Computed values

Compound & Space group & System & Theory & Remark & Result & experiment \\
\hline
La$_{3}$Pt$_{2}$Sn$_{4}$ & C2/m, monoclinic & - & r²SCAN & metallic, and in good metals electrons carry most of the heat & bulk over shear modulus 2.38; longitudinal sound speed 3.59 km/s; transverse sound speed 1.87 km/s; mean sound speed 2.09 km/s; Debye temperature 206 K; minimum lattice thermal conductivity 0.45 W/(m K) & - \\
Cu$_{4}$LaZn & F$\bar{4}$3m, cubic & - & r²SCAN & - & formation energy -0.15 eV per atom & - \\
Cs2LiVO4 & Cmc21 & at 300 K & r²SCAN & - & frequency below which heat is carried in 100 nm grains (50%) 36 cm-1; frequency below which heat is carried in 100 nm grains (90%) 152 cm-1 & - \\
C$_{6}$PbSi$_{5}$ & P$\bar{4}$m2, tetragonal & - & GFN1-xTB (tight binding) & - & volume 12.1 Å³ per atom & - \\
FeO$_{4}$Sb & Cmmm, orthorhombic & - & r2SCAN+U & - & mean Bader basin volume (Fe) 7.6 Å³; mean Bader basin volume (Sb) 9.0 Å³; mean Bader basin volume (O) 12.5 Å³ & - \\
Ge$_{6}$La$_{2}$Sr & P6/mmm, hexagonal & - & r²SCAN & - & field gradient Vzz (Sr) -0.25 ×10²¹ V/m²; field gradient's asymmetry (Sr) 0.00; quadrupole coupling size (Sr) 1.88 MHz; highest NQR line (Sr) 0.313 MHz; field gradient Vzz (La) -1.28 ×10²¹ V/m²; field gradient's asymmetry (La) 0.00 & - \\
Ga$_{0.889}$Al$_{0.111}$Sb & F$\bar{4}$3m, cubic & random solid solution & HSE & - & theoretical band gap with spin-orbit coupling 0.80 eV; theoretical gap bowing 0.27 eV & - \\
La$_{6}$O$_{12}$Tc & R$\bar{3}$, rhombohedral & - & r²SCAN & - & volume 16.0 Å³ per atom & - \\
BaLa$_{2}$S$_{5}$Zn & I4/mcm, tetragonal & S vacancy, 4c site (0, 0, 0) & r2SCAN with HSE06 band edges & further charges may be stable & emission width at 300 K (hole capture at charge +1) 0.27 eV & - \\
monoclinic NO2 & P21/c & at 4 GPa & PBEsol+D3 & without LO-TO splitting & highest zone-center phonon 1784 cm⁻¹ & NO2 (Im-3) at ambient pressure: highest zone-centre phonon 1724 cm⁻¹ (Raman) \\
SrPtBi2 & Cmcm & - & r2SCAN+rVV10 & - & absorption of a small sphere in water (400 to 700 nm) 20 μm²/μm³; absorption of a small sphere in water (700 to 1350 nm) 7.0 μm²/μm³ & - \\
B$_{5}$BaNaO$_{9}$ & P2$_{1}$/c, monoclinic & - & r²SCAN & - & elastic constant (C11) 177 GPa; elastic constant (C12) 22.9 GPa; elastic constant (C13) 13.5 GPa; elastic constant (C22) 46.4 GPa; elastic constant (C23) 17.9 GPa; elastic constant (C33) 45.3 GPa & - \\
anti-Ruddlesden-Popper Ca$_{4}$OSb$_{2}$ & - & - & r2SCAN+rVV10 & - & electron density of states mass 0.32 m_e; effective density of conduction states at 300 K 4.6e+18 per cm³; distance to the next conduction band 0.52 eV; hole mass 0.47 m_e; hole density of states mass 0.88 m_e; effective density of valence states at 300 K 2.1e+19 per cm³ & - \\
Nd3NiGaS7 & P63 & at 300 K & r²SCAN & - & lattice thermal conductivity (a) 1.3 W/(m K); lattice thermal conductivity (b) 1.3 W/(m K); lattice thermal conductivity (c) 2.4 W/(m K) & - \\
YSc2AlN4 & R3m & - & optB88-vdW & - & theoretical band gap 0.25 eV & - \\
FeNb$_{2}$NiSn$_{2}$ & I$\bar{4}$2d, tetragonal & - & GGA-PBEsol & - & formation energy -0.32 eV per atom & - \\
PtTh$_{3}$ & Cmcm, orthorhombic & - & r²SCAN & - & formation energy -0.66 eV per atom & - \\
Ba2CuAsP & Pmmn & - & HSE & - & theoretical band gap 0.00 eV & - \\
Ag$_{2}$O$_{6}$TeZr & R3, rhombohedral & - & GGA-PBEsol & doubtful & mean electronic relative permittivity 5.732; long-wavelength refractive index (mean over directions) 2.394 & - \\
IrSn & P6/mmm, hexagonal & - & r²SCAN & - & interband ε2 (3 eV) 14; interband ε2 (5 eV) 11 & - \\
Ti4Nb2In & C2/m & - & r²SCAN & - & mean Bader basin volume (Ti) 14.6 Å³; mean Bader basin volume (Nb) 21.6 Å³; mean Bader basin volume (In) 26.2 Å³ & - \\
AgC$_{2}$N$_{5}$ & P2$_{1}$/c, monoclinic & - & r²SCAN & - & energy above hull 481 meV/atom; cohesive energy 4.78 eV/atom; density 3.25 g/cm³ & - \\
GaHf$_{2}$Ni$_{4}$Zn & P$\bar{3}$m1, trigonal & - & r²SCAN & - & lattice constant a 4.037 Å; lattice constant c 7.948 Å; density 10.76 g/cm³; mean distance to the nearest neighbour 2.488 Å; shortest distance from Ga to its first shell of neighbours 2.430 Å; longest distance from Ga to its first shell of neighbours 2.430 Å & - \\
CrW$_{2}$(001) surface & I4/mmm, tetragonal & 13.7 Å thin film & HSE & - & work function 4.23 eV & - \\